With r2SCAN, we obtain for Gd₈O₅N₄H₂ (R3m) a largest atomic moment of 6.91 μB, a magnetisation of 0.00 T and a lead of parallel spins over the best other order of -2 meV per magnetic atom.

Calculations on GaB2P3 (P3m1) with LDA yield a calculated band gap of 0.00 eV.

With LDA, we obtain for fluorite-type SrCl2 (Fm-3m) a volume of 26.2 Å³/atom. In the lab, it shows a volume of 28.23 Å³/atom (diffraction).

Calculations on Rh3Sn3Ge4 (Im-3m) with r2SCAN yield a magnetic moment of 0.00 μB/atom.

With PBE, we obtain for Li₃GeBO₅ (P2₁) a formation energy of -2.08 eV/atom.

Calculations on Ba₂TiOF₆ (Cc) with PBE yield a formation energy of -3.67 eV/atom.

Calculations on LaBiSe (lanthanum bismuth selenide) (P4/nmm) with r2SCAN yield a density of 7.93 g/cm³, an energy above competing phases of -61 meV/atom, a cohesive energy of 4.57 eV/atom and a states at Fermi level of 0.08 per eV per atom.

Calculations on NaAgOs₂O₆ (sodium silver osmium oxide) (C2/c) with r2SCAN yield a volume of 13.1 Å³/atom.

With r2SCAN, we obtain for intermetallic Ta₂RePd₂ (I4/mmm) a density of 15.89 g/cm³, an energy above competing phases of 40 meV/atom, a cohesive energy of 6.77 eV/atom and a states at Fermi level of 0.53 per eV per atom.

Calculations on Mg₃Si₆P₈ (P4₃32) with r²SCAN+rVV10 yield a density of 2.28 g/cm³ and a cohesive energy of 4.09 eV/atom.

Calculations on YSi2 (P6/mmm) (on the lattice of YGa2) with PBE yield a density of states within about 0.2 eV of the Fermi level of 0.622 states/eV per atom and a mean Fermi velocity of 6.735 10⁵ m/s.

Calculations on BeSiF6 (Imm2) with r2SCAN (remark: without LO-TO splitting) yield a highest zone-center phonon of 874 cm-1.